| Compound | Space group | Case | observed | Theory | Remark | Result |
|---|---|---|---|---|---|---|
| CaYAu5Ga2 | P4/mmm | - | - | DFT (r2SCAN) | - | N_3d(E_F) of Ca in states/(eV·Ca atom) 0.31; N_4d(E_F) of Y in states/(eV·Y atom) 0.86; N_5d(E_F) of Au in states/(eV·Au atom) 0.088; N_4s(E_F) of Ga in states/(eV·Ga atom) 0.068; N_4p(E_F) of Ga in states/(eV·Ga atom) 0.36 |
| ordered Cs0.5Rb0.5H | No. 160 | - | - | mBEEF | - | calculated band gap 3.34 eV |
| PtFe2Mn | No. 139 | - | - | DFT (r2SCAN) | - | free-carrier plasma frequency 4.40 eV; root mean square (RMS) electron velocity on the Fermi surface 4.01 ×10⁵ m/s; figure of merit ρ_0λ 11.9 ×10⁻¹⁶ Ω m²; minimum plasma energy ħω_p 4.04 eV; largest principal value of ω_p 4.57 eV; best-axis ρλ 11.1 ×10⁻¹⁶ Ω m² |
| α-SnS | - | -2.25% uniaxial strain along [010], other dimensions held | unstrained SnS (orthorhombic puckered-layer (Pmcn), Pnma): smallest direct gap = 1.28 eV (300 K, polarized reflection/transmission) | hybrid DFT (HSE06) | - | calculated lowest direct bandgap 1.561 eV; strain energy E_s 3.219 meV atom⁻¹; σ (uniaxial, tension positive) -1.856 GPa |
| BiMnSnO6 | Pc | - | - | r2SCAN+U | - | C11 193 GPa; C12 126 GPa; C13 159 GPa; C22 190 GPa; C23 156 GPa; C33 337 GPa |
| Al2SrBa2N4 | No. 69 | - | - | DFT (r2SCAN) | - | net magnetization 0.00 μB per atom |
| Tl2Hg2PdCl8 | C2/m | - | - | r2SCAN+rVV10 | - | Pd–Cl nearest-neighbor distance 2.31 Å; Hg–Cl nearest-neighbor distance 2.34 Å; Tl–Cl nearest-neighbor distance 3.22 Å |
| P6_3/mmc WS2(0001) with a Pm-3m HfRu(100) overlayer | - | - | - | r2SCAN+rVV10 | - | minimum interfacial distance 2.50 Å; interface dipole -0.348 eV |
| melt-quenched amorphous silicon-antimony-tellurium-selenium (10 at.% Si, 14 at.% Sb, 61 at.% Te and 15 at.% Se) | - | - | - | r2SCAN+rVV10 | a learned potential made the glass; this method failed its lab check; its conductivities tend to be low | Allen-Feldman thermal conductivity at 100 K 0.125 W m-1 K-1; Allen-Feldman thermal conductivity at 150 K 0.129 W m-1 K-1; Allen-Feldman thermal conductivity at 200 K 0.131 W m-1 K-1; Allen-Feldman thermal conductivity at 250 K 0.131 W m-1 K-1; Allen-Feldman thermal conductivity at 400 K 0.132 W m-1 K-1; Allen-Feldman thermal conductivity at 500 K 0.132 W m-1 K-1 |
| ZnBa3Sb2O9 | No. 194 | - | - | DFT (r2SCAN) | - | average linear thermal expansion coefficient at room temperature 12.9 ppm/°C; mean coefficient of linear thermal expansion from 300 to 1000 K 14.0 ppm/°C; fully quasi-harmonic thermal expansion coefficient at room temperature 14.1 ppm/°C; Grüneisen parameter γ at room temperature 1.84; thermal pressure slope α_V·K_T at room temperature 4.3 MPa/K; relative volume increase due to zero-point motion 0.68 % of volume |
| VBeCsO4 | No. 62 | - | - | DFT (r2SCAN) | - | E_hull 0.0 meV atom⁻¹; cohesive energy 5.62 eV atom⁻¹; mass density 3.85 g/cc |
| RuWVC | No. 187 | - | - | DFT (PBEsol) | - | volume per atom 11.9 Å3/atom |
| Fm-3m CdF2(111) with a P-31c Ti6O(0001) overlayer | - | - | - | r2SCAN+rVV10 | - | minimum interfacial distance 1.99 Å; interface dipole 0.383 eV |
| Pd3IrSr2Sb4 | No. 115 | - | - | DFT (r2SCAN) | - | N(E_F) with SOC 0.54 per eV per atom |
| scheelite-type VScO4 | No. 88 | scandium-site vacancy | - | r2SCAN with HSE06 band edges | - | transition level (−1/−3) above E_v 1.30 eV; transition level (−1/−3) below E_c 2.68 eV |
| Tl2MnNpTe4 | P2/m | - | - | r2SCAN+rVV10 | - | free-carrier plasma frequency 0.58 eV; root mean square (RMS) electron velocity on the Fermi surface 1.73 ×10⁵ m/s; figure of merit ρ_0λ 293 ×10⁻¹⁶ Ω m²; minimum plasma energy ħω_p 0.50 eV; largest principal value of ω_p 0.64 eV; best-axis ρλ 251 ×10⁻¹⁶ Ω m² |
| monoclinic HfO2 | No. 14 | copper interstitial defect | - | hybrid DFT (HSE06) | - | metastable donor level (+1/0) above E_v 5.00 eV; metastable donor level (+1/0) below E_c 0.69 eV; metastable acceptor level (0/−1) above E_v 4.71 eV; metastable acceptor level (0/−1) below E_c 0.98 eV |
| melt-quenched amorphous Hf29.4Al6.5O55.1N9 | - | - | - | r2SCAN+rVV10 | a learned potential made the glass | constant-volume specific heat (harmonic approximation, 100 K) 0.117 J g⁻¹ K⁻¹; constant-volume specific heat (harmonic approximation, 150 K) 0.176 J g⁻¹ K⁻¹; constant-volume specific heat (harmonic approximation, 200 K) 0.223 J g⁻¹ K⁻¹; constant-volume specific heat (harmonic approximation, 250 K) 0.260 J g⁻¹ K⁻¹; constant-volume specific heat (harmonic approximation, 300 K) 0.287 J g⁻¹ K⁻¹; constant-volume specific heat (harmonic approximation, 400 K) 0.323 J g⁻¹ K⁻¹ |
| CO2 | P42/mnm | started as P41212 | - | RPA@r2SCAN | - | total energy with respect to the P42/mnm structure 0.88 meV atom⁻¹ |
| InMg2N | No. 166 | - | - | DFT (PBEsol) | - | heat of formation -0.50 eV atom⁻¹ |
| SnNi5 | No. 12 | no spin | - | BEEF-vdW | - | density of states N(E) averaged over approximately E_F ± 0.4 eV 1.481 states/eV per atom |
| BaGa3SbO5 | Pm | - | - | DFT (r2SCAN) | - | mass density 5.38 g/cc; formation energy ΔE_cp relative to the most competing phases 107 meV atom⁻¹; cohesive energy 4.71 eV atom⁻¹; total DOS at the Fermi energy 0.03 per eV per atom |
| PtRhVTa | No. 47 | - | - | DFT (r2SCAN) | - | C11 308 GPa; C12 167 GPa; C13 202 GPa; C22 445 GPa; C23 163 GPa; C33 325 GPa |
| MnFe6Si | Cmmm | - | - | DFT (r2SCAN) | - | bulk modulus B_0 163 GPa |